Computed values

- Pd5SnGe [P4/mmm]: PBEsol+DMFT computed band gap 0.00 eV
- BeAg2GeS4 [I-4, no. 82]: HSE computed band gap 2.70 eV
- K3RbBeP2 [R3m, no. 160]: GGA-PBEsol computed band gap 1.14 eV
- TiMoSSe3 [P3m1, no. 156], (0001) plane strained biaxially by +1.6%: HISS (remark: doubtful) computed band gap 0.24 eV
- Cu7PSe6 [P2_13, no. 198]: HSE computed band gap 0.94 eV
- RbLiGeF6 [P312, no. 149]: mBEEF computed band gap 7.01 eV
- Tl2Ta2SiBAsO12 [P2_12_12_1, no. 19]: HSE computed band gap 5.23 eV
- CoNiZn2 [P4/mmm, no. 123]: r²SCAN computed band gap 0.00 eV
- Cs2SnCl6 [I4/mmm, no. 139], initialized in the P4/mnc phase: r²SCAN computed band gap 3.20 eV [measured: Cs2SnCl6 (Fm-3m): optical gap = 4.66 eV (diffuse reflectance)]
- SrCa2Se3 [P-3m1, no. 164], cell parameters taken from SrCa2S3: DD-RSH-CAM computed band gap 3.10 eV
- Cr2AmF12 [P-1, no. 2]: r2SCAN+U+rVV10 computed band gap 0.28 eV
- Ca2TaCo4Si3 [P-4m2, no. 115], cell parameters taken from Ca2TaIr4Si3: GGA-PBEsol computed band gap 0.00 eV
- MoAs [P4/nmm]: HISS computed band gap 0.00 eV
- Sr2ZnRuO5 [Cmc21]: HSE computed band gap 2.52 eV
- Cs2LaAcO4 [P2/m, no. 10]: HSE computed band gap 3.68 eV
- CsNbI5Cl [P1, no. 1]: GW (G0W0@r2SCAN) computed band gap 1.63 eV
- La2CuAs3O [Pnma, no. 62]: HSE computed band gap 0.00 eV
- YTaN2O [P4mm, no. 99], at 2.5 GPa: DFT-LDA computed band gap 0.88 eV [measured: YTaN2O (alloy, Pnma) at ambient pressure: band gap = 2.1 eV (diffuse reflectance)]
- BaCu3Si2 [C2/m, no. 12]: r²SCAN computed band gap 0.00 eV
- MgZn2O3 [I4/mmm, no. 139], (001) plane strained biaxially by +1.6%: HSE computed band gap 3.28 eV [measured: MgZn2O3 (alloy, P63mc): band gap = 3.99 eV (film, optical transmission)]
- LiGeSbSe3 [P21/c]: r2SCAN+rVV10 computed band gap 0.48 eV
- scheelite-type HfSiO4: HSE computed band gap 6.73 eV [measured: HfSiO4 (amorphous): band gap = 6.0 eV]
- TlAg2HgF8 [F222, no. 22]: HSE computed band gap 1.56 eV
- Cs2ReF6 [P-3m1, no. 164]: HSE computed band gap 4.16 eV